Computed values

Crystal  Space group  System  Theory  Remark  Result  observed
TiSe2  P63mc  -  r²SCAN+D3(BJ)  -  cell volume per atom 22.2 Å3/atom  TiSe2 (P-3m1): volume = 21.80 Å³/atom (diffraction)
Ba2FeGe2O7  P-421m  (101) surface, ending in O over Ba, 2 O, Ge and FeO  r²SCAN+U  -  surface formation energy 0.75 J/m²  -
NiGaTe2  I-42d  -  r²SCAN+rVV10  -  nearest-neighbour Ni–Te distance 2.46 angstrom; nearest-neighbour Ga–Te distance 2.66 angstrom  -
lithium yttrium actinium telluride (Li2YAcTe4)  P2/m, monoclinic  -  r²SCAN+rVV10  -  conduction-band effective mass along c 0.38 m0; electron effective mass along b 0.44 m0; me* (⊥ bc) 0.58 m0  -
diamond cubic Si  Fd-3m  As on Si's site next to interstitial Ni  DFT-HSE06  As_Si–Ni_i(0) is lower with its parts further apart  total magnetic moment in charge state 0 1 Bohr magnetons  -
Cu2Nb8O21  C2/m  electrons  HSE06 + spin-orbit coupling  -  largest ratio of power factor to scattering time at 300 K 11 ×10¹⁰ W/(m K² s); largest ratio of power factor to scattering time at 600 K 13 ×10¹⁰ W/(m K² s); largest ratio of power factor to scattering time at 900 K 14 ×10¹⁰ W/(m K² s)  -
lithium copper sulfide (Li2Cu4S3)  C2/m, monoclinic  -  r²SCAN shifted to the HSE06 gap  -  calculated energy difference ΔE (absorption onset minus band gap) 0.29 eV; direct optical absorption onset E_onset at 10 μm⁻¹ 2.13 eV; α_direct at λ = 589 nm 9.3 per μm; ideal PCE at 0.5 μm absorber thickness (direct transitions only) 22.8 %  -
intermetallic BaAgIn2  Cmcm, orthorhombic  -  DFT-r2SCAN  -  optical absorption per unit volume of a small spherical particle in water between 400 and 700 nm 16 μm²/μm³; optical absorption per unit volume of a small spherical particle in water between 700 and 1350 nm 6.7 μm²/μm³  -
Sn2O3 (ditin trioxide)  R-3, rhombohedral  free-standing 2D crystal, 1 layer  rVV10  -  cleaving energy 0.32 J/m²  -
niobium palladium sulfide (NbPdS2)  P63/mmc, hexagonal  -  DFT-r2SCAN  -  bulk modulus B 114 GPa  -
Ag3AsS4 (silver tetrathioarsenate)  Pmn21, orthorhombic  -  DFT-r2SCAN  -  specific heat cv at 298 K 0.351 J/g·K  -
cubic indium sesquioxide  -  substitutional N impurity at the O site neighboring a substitutional Ti impurity at the In site (N_O–Ti_In)  DFT-HSE06  -  pair binding energy ((N_O-Ti_In)[3+] formed from N_O[2+] + Ti_In[+], positive means attraction) 0.29 eV; pair binding energy ((N_O-Ti_In)[2+] formed from N_O[+] + Ti_In[+], positive means attraction) 0.72 eV; pair binding energy ((N_O-Ti_In)[0] formed from N_O[-] + Ti_In[+], positive means attraction) 0.53 eV  -
AgAlSe2 (silver aluminum diselenide)  P42/m, tetragonal  (101)-oriented surface, 17.2 Å film  LAK  doubtful: it includes the strain energy of another functional's geometry  surface formation energy 0.36 J/m²  -
C18H15Cl3PSb  P-1  -  DFT-HSE06  -  calculated electronic band gap 3.70 eV  -
intermetallic CrIr3  Pm-3m, cubic  -  DFT-PBEsol  -  magnetization M 0.27 μB per atom  -
ordered Hg0.2Cd0.8S  R3m, rhombohedral  -  r²SCAN + spin-orbit coupling  The undoped crystal's own electrons and holes change the coefficient by 10 μV/K or more up to 10¹⁸ per cm³ at 900 K, and the second set's often at heavier doping and lower temperature too. Those values hang on the gap, and on giving electrons and holes the same relaxation time. r2SCAN usually makes a gap too narrow. HSE06 gives these bands a gap of 1.54 eV  thermoelectric power of the undoped crystal at 600 K with density-of-states scattering -767 uV/K; thermoelectric power of the undoped crystal at 900 K with density-of-states scattering -507 uV/K  -
manganese iron niobium oxide (Mn2FeNbO6)  R3, rhombohedral  -  r²SCAN+U  without LO-TO splitting  highest Γ-point phonon frequency 756 cm^-1  -
aluminum molybdenum oxide (Al2MoO6)  P42/mnm, tetragonal  substitutional F impurity at the O site (F_O), site 4f at 0.3 0.3 0, in the growth that favours it most  r²SCAN with HSE06 band edges  further charges may be stable; Its formation energy is below zero at every Fermi level, so either the crystal takes up this defect in bulk, or a competing phase that would limit it isn't listed  defect formation energy at the valence band maximum (q = +1) -2.03 eV; defect formation energy at the valence band maximum (q = 0) -0.38 eV  -
hafnium zirconium nitride (Hf5ZrN6)  C2/m, monoclinic  (101)-oriented surface  DFT-r2SCAN  -  surface formation energy 1.63 J/m²  -
C40 moly disilicide  -  -1.5% uniaxial strain along [0001]  Hartree-Fock  -  calculated smallest valence-to-conduction band gap at the same k-point 5.993 eV  -
CeS (cerium monosulfide)  Fm-3m, cubic  -  DFT (LDA)  -  second-order elastic constant C33 286 GPa; second-order elastic constant C44 29.1 GPa; second-order elastic constant C66 29.1 GPa  -
K2PbO3  P63/mcm  -  r²SCAN shifted to the HSE06 gap  -  static refractive index n(0) 2.01; optical dielectric constant 4.03; refractive index at a wavelength of 589 nm 2.13; long-wavelength Δn 0.056; birefringence Δn at 589 nm 0.066; direct optical absorption onset E_onset at 1 μm⁻¹ 2.73 eV  -
lithium cobalt fluoride (Li2CoF5)  C2/c, monoclinic  -  r²SCAN+U  -  magnetization M 0.00 μB per atom  -
intermetallic Y2HfRh3  P-3m1, trigonal  -  DFT-r2SCAN  -  lightness in the CIE L*a*b* color space 71; redness (a*) 4; b* (CIELAB color) 10; CIELAB chroma 11  -